Simulation summary

Q: What does PET-OMAD-S (machine-learned potential) give for TiWN2 (P-6m2, hexagonal) (remark: without LO-TO splitting)?
A: The highest-frequency Γ mode without LO–TO splitting is 624 1/cm.

Q: What does DFT-PBE give for Tl5Te2Br (I4/mcm)?
A: The formation enthalpy is -0.44 eV per atom.
Measurements on it find a formation enthalpy of -343.9 kJ/mol (298 K, EMF measurements).

Q: What does DFT-HSE06 give for Yb2AlTaO6 (P21/c)?
A: The calculated minimum direct band gap is 2.12 eV, the calculated band gap with SOC is 1.49 eV, the D_calc is 9.58 g/cm³ and the decomposition energy (negative if stable) is 51 meV per atom.

Q: What does DFT-PBE give for the CdSnS3(11-20) surface (R-3, rhombohedral) (film 6.6 angstroms in thickness)?
A: The surface electron affinity (EA) is 4.79 eV.

Q: What does DFT-r2SCAN give for Li2GeIrO6 (Pnn2)?
A: The D_calc is 6.34 g/cm³, the decomposition energy (negative if stable) is 49 meV per atom and the E_coh is 4.64 eV per atom.

Q: What does DFT-r2SCAN give for YPd2Si2 (I4/mmm, tetragonal)?
A: The calculated E_gap is 0.00 eV.
In experiments on YPd2Si2 (I4/mmm), the band gap is 0 eV (a metal, no gap).

Q: What does DFT-PBEsol give for hexagonal lithium phosphide (P6_3/mmc, hexagonal)?
A: The stiffness matrix element C13 is 3.60 GPa, the stiffness matrix element C33 is 106.3 GPa, the stiffness matrix element C44 is 25.54 GPa, the polycrystalline Poisson's ratio ν (Hill average) is 0.164, the polycrystalline P-wave velocity is 7.672 km s⁻¹ and the vt (polycrystal) is 4.865 km s⁻¹.

Task: estimate the G0W0@r2SCAN result for Hg3TiMoO2F8 (Pc) (gap: G0W0, wavelength: 589, thickness: 500).
Answer: calculated G0W0 band gap to which the spectrum is shifted 4.69 eV

Task: estimate the DFT-PBEsol result for CaCuO2 (P4/mmm, tetragonal) (+2% biaxial strain in (100), no Poisson relaxation).
Answer: ρ(300 K) 8.0 micro-ohm cm

Task: estimate the DFT-r2SCAN result for TlY2CuO4 (R-3m, rhombohedral).
Answer: D_calc 6.53 g/cm³, decomposition energy (negative if stable) 99 meV per atom and E_coh 5.74 eV per atom

Q: What does DFT-r2SCAN give for Ca2Mg3Zn3Ge3 (P-62m, hexagonal)?
A: The formation enthalpy is -0.45 eV per atom.

Task: estimate the DFT-r2SCAN result for CoCu3In2 (P6_3/mmc, hexagonal).
Answer: formation enthalpy 0.09 eV per atom

Task: estimate the an optimally tuned hybrid (PBE-based, with a spin-orbit correction) result for Zn2Ga2S5 (P-4, tetragonal).
Answer: calculated lowest direct band gap minus fundamental band gap from the optimally tuned hybrid 0.00 eV

Task: estimate the DFT-HSE06 result for Sr2ZrTiO6 (P4/m, tetragonal).
Answer: calculated E_gap 3.91 eV

Q: What does DFT-PBE give for VReTcP (I-4, tetragonal)?
A: The calculated E_gap is 0.00 eV.

Task: estimate the WC result for Ag3Cu3Sn2 (P-6m2, hexagonal).
Answer: electronic density of states near the Fermi level (within about 0.2 eV) 0.263 states/eV per atom

Task: estimate the PET-OMat, on slabs that it relaxed and DFT didn't result for ScGeTe (I4/mmm, tetragonal).
Answer: weighted surface energy of the Wulff shape (slabs relaxed by MLIP only) 0.32 J/m², area fraction of the dominant facet family in the Wulff shape (slabs relaxed by MLIP only) 49 %, equilibrium crystal shape (ECS) flatness with MLFF-only slab relaxation 2.6, equilibrium morphology elongation from slabs optimized solely with a machine-learned force field 1 and equilibrium morphology sphericity from slabs optimized solely with a machine learning force field 0.80

Q: What does DFT-r2SCAN give for La2AgAl (Fm-3m)?
A: The formation enthalpy is -0.31 eV per atom.

Task: estimate the DFT-r2SCAN result for Na3ZrN2 (P-3m1, trigonal).
Answer: formation enthalpy -0.69 eV per atom

Q: What does DFT-PBEsol give for beta-Li3N (P63/mmc)?
A: The volume is 8.4 Å^3/atom.
In the lab, Li3N (P6/mmm) shows a volume of 11.36 Å³/atom (diffraction).

Task: estimate the DFT-r2SCAN result for NbVAs (Pnma, orthorhombic).
Answer: formation enthalpy -0.64 eV per atom

Task: estimate the DFT-r2SCAN result for Ca2LaRuO6 (P21).
Answer: net magnetic moment μ 0.00 Bohr magnetons per atom

Task: estimate the DFT-r2SCAN result for Cs2Zn3N2S (P2_1, monoclinic).
Answer: volume 25.0 Å^3/atom

Q: What does r2SCAN+rVV10 give for AcBr2F (P6_3/mmc, hexagonal)?
A: The formation enthalpy is -3.13 eV per atom.